{"compound": "zinc-blende GaP", "space_group": "F-43m", "method": "DFT (PBEsol)", "coefficient of linear expansion at 300 K averaged over the three principal axes [ppm/K]": 4.890, "Grüneisen parameter at 300 K": 0.693, "Cp at 300 K [J/(mol K)]": 43.74, "S(298.15 K) [J/(mol K)]": 52.56, "measured": "linear thermal expansion coefficient = 5.3 10⁻⁶/K (zincblende, 300 K), Grüneisen parameter = 0.76 (high-temperature value, thermal expansion), heat capacity = 43.2 J/(mol K) (300 K), standard entropy = 12.9 cal/(mol K) (sphalerite, 298 K, from cell with black phosphorus, emf)"}
{"compound": "L12 LaPb3", "space_group": "Pm-3m", "method": "DFT (PBEsol)", "coefficient of linear expansion at 300 K averaged over the three principal axes [ppm/K]": 17.39, "Grüneisen parameter at 300 K": 2.024, "Cp at 300 K [J/(mol K)]": 103.64, "S(298.15 K) [J/(mol K)]": 216.12, "measured": "linear thermal expansion coefficient = 17.7 10⁻⁶/K (298 K, thermal expansion measured between 77 and 900 K)"}